{"compound": "Na₂TaNbO₆", "space_group": "#44", "method": "PBEsol", "lowest optical phonon frequency at Γ (imaginary shown as negative) [cm^-1]": -115.6, "average ε∞": 5.242, "orientationally averaged refractive index in the long-wavelength limit": 2.289}
{"compound": "calcite-type InBO₃", "lab value": "band gap = 5.4 eV (powder)", "method": "QSGW with the vertex", "vertex-corrected QSGW band gap [eV]": 6.47, "Eg^dir (QSGW + vertex) [eV]": 6.98}
{"compound": "Hf3Zr3In2", "space_group": "Pmmm", "method": "r²SCAN", "dNN(Hf–Hf) [angstrom]": 3.13, "first-neighbor distance r(Hf–Zr) [angstrom]": 3.13, "first-neighbor distance r(Zr–In) [angstrom]": 3.13, "dNN(Zr–Zr) [angstrom]": 3.14}
{"compound": "KSbO₃", "space_group": "#227", "method": "r²SCAN", "first moment of the normalized potassium partial phonon density of states [cm^-1]": 148, "first moment of the normalized antimony partial phonon density of states [cm^-1]": 242, "first moment of the normalized oxygen partial phonon density of states [cm^-1]": 449}
{"compound": "ordered Ga₁.₅Al₀.₅O₃", "space_group": "#148", "method": "r²SCAN", "low-frequency dielectric constant": 13}
{"compound": "Hf₂Cu₂Zn₁₅", "space_group": "#166", "method": "r²SCAN", "CIELAB lightness L*": 78, "a*": 1, "b*": 1, "chroma in the CIE L*a*b* colour space": 2}
{"compound": "(H3O)UVO6", "space_group": "P21/c", "method": "r2SCAN+rVV10", "elastic shear modulus [GPa]": 23.6, "elastic modulus (E) [GPa]": 60.4, "Poisson's ratio (μ)": 0.28, "volumetric mass density [g/cm^3]": 4.92, "K [GPa]": 40.7, "AU": 1.7}
{"compound": "amorphous Si62Al38 oxynitride with 29% N", "method": "r²SCAN", "remark": "a learned potential made the glass", "formation energy E_f [eV/atom]": -2.365}